r2SCAN+rVV10 with HSE06 band edges gives a hexagonal CdS(11-20)/P2O5(100) stack a VBO (film relative to the substrate) of 4.47 eV and a CBO (film relative to the substrate) of -0.95 eV.
r2SCAN gives Ni2PdCu9 in P4/mmm a color coordinate L* of 83, a CIELAB a* (+ red, − green) of 0.00, a b* value of 2 and a C* of 2.
r2SCAN + SOC gives holes in Ag2HgSI2 in Cmc21 a thermopower S with 1e+18 carriers/cm³ at 600 K of 674 μV/K, a thermopower S with 1e+19 carriers/cm³ at 600 K of 476 μV/K, a thermopower S with 1e+20 carriers/cm³ at 600 K of 283 μV/K and a thermopower S with 1e+21 carriers/cm³ at 600 K of 120 μV/K.
r2SCAN+rVV10 predicts that PdZrTe2 in P3m1 has a second-order elastic constant C11 of 106 GPa, a second-order elastic constant C12 of 64.4 GPa, a second-order elastic constant C13 of 12.8 GPa, a second-order elastic constant C33 of 36.2 GPa, a second-order elastic constant C44 of 8.0 GPa and a second-order elastic constant C14 of 0.2 GPa.
LDA predicts that orthorhombic Al2W3O12 has a heat of formation of -2.67 eV/atom.
r2SCAN+U gives MoF3 in R-3c a K0 of 26 GPa.
r2SCAN+U predicts that Cu5Cr2O10 in P-1 has a net magnetization of 0.00 Bohr magnetons per atom.
PBE0 gives La2S3 in Pnma an average volume per atom of 25.0 A^3/atom. In experiments on it, the volume is 25.78 Å³/atom (diffraction).
r2SCAN predicts that ScRuSn2 in P42/mnm (remark: the magnetic order is undecided) has a largest atomic magnetic moment of 0.26 μ_B, a Js of 0.00 T, a magnitude of the spin polarization at the Fermi level of 0.00 % and a magnetic energy difference ΔE = E_other − EFM (lowest-energy other order) of -2 meV per magnetic atom.
r2SCAN+rVV10 gives CdZnGa4S8 in P-4 a net magnetization of 0.00 Bohr magnetons per atom.
r2SCAN predicts that Ba2Au3Zn4In in P-4m2 has a heat of formation of -0.50 eV/atom.
HSE06+D3(BJ) gives C4H12F4O2S2Sn2 in P-1 (P = 1.5 GPa) a computed direct band gap of 5.432 eV.